[r²SCAN] Mg2Pd3In2 (R-3m): nearest neighbours (Pd–In) = 2.69 Å, nearest neighbours (Mg–Pd) = 2.73 Å
[HSE06] wurtzite-stannite Cu2CdGeS4: calculated band gap = 1.67 eV [observed: band gap = 2.05 eV (orthorhombic wurtzite-like, quoted from earlier experiment)]
[r²SCAN] amorphous Nb2O5, interstitial F, mean over sites, Fermi level at the valence band's top, against F2 molecules (remark: the same calculation in HSE06 failed its lab check; a learned potential made the glass): formation energy (charge 0) = -1.05 eV, formation energy (charge -1) = -0.84 eV
[r²SCAN] tetragonal Ca2HfPt4Ge3 (P-4m2, No. 115) (remark: metallic, and in good metals electrons carry most of the heat): bulk over shear modulus = 3.61, longitudinal sound speed = 3.90 km/s, transverse sound speed = 1.75 km/s, mean sound speed = 1.98 km/s, Debye temperature = 220 K, minimum lattice thermal conductivity = 0.58 W/(m K)
[HSE06] Pb5MnSb2O11 (Cmcm): sizes of the largest moments within atomic spheres (Mn) = 4.32 μB
[r2SCAN+rVV10] Pm-3m FeRh(100) on Fd-3m MgRh2O4(100) (remark: this method failed a lab check: work of separation): work of separation = 4.14 J/m²
[HSE06] monoclinic Ag2ZnSnSTe3 (Cm, No. 8), under biaxial strain of -2% in the (001) plane: calculated smallest direct gap = 0.463 eV
[r²SCAN] orthorhombic Hf3Co2Cu (Cmmm, No. 65): colour CIELAB (L*) = 72, colour CIELAB (a*) = 2, colour CIELAB (b*) = 0.00, colour CIELAB (C*) = 2
[MACE-MPA-0 (machine-learned potential)] rhombohedral Li2NaInCl6 (R3, No. 146): bulk modulus = 22 GPa
[r2SCAN+rVV10] monoclinic Sc3Bi2Se (C2/m, No. 12): field gradient Vzz (Se) = -1.56 ×10²¹ V/m², field gradient's asymmetry (Se) = 0.24
[HSE06] tetragonal Pd8Pt (I4/mmm, No. 139): calculated band gap = 0.00 eV
[MACE-MPA-0 (machine-learned potential)] rhombohedral MgSc2C (R-3m, No. 166): volume = 18.9 Å³/atom
[r²SCAN] monoclinic CaSeO3 (P21, No. 4): electron density of states mass = 6.6 m_e, effective density of conduction states at 300 K = 4.2e+20 per cm³, distance to the next conduction band = 0.00 eV, hole mass = 4.3 m_e, hole density of states mass = 3.4 m_e, effective density of valence states at 300 K = 1.5e+20 per cm³
[r2SCAN+U] Rb2Cu2Mo3O12 (C2/c): formation energy = -1.80 eV/atom
[r2SCAN+rVV10] monoclinic RbBiAuCl6 (C2, No. 5): energy above hull = 98 meV/atom, cohesive energy = 2.83 eV/atom, density = 4.03 g/cm³, formation energy with spin-orbit coupling = -1.112 eV/atom
[PBEsol] cubic TaNb3B4 (Pm-3m, No. 221), [110] axis strained uniaxially by +0.8%: density of states within about 0.2 eV of the Fermi level = 0.215 states/eV per atom, energy relative to the unstrained cell = 0.858 meV/atom, uniaxial stress, positive in tension = 2.864 GPa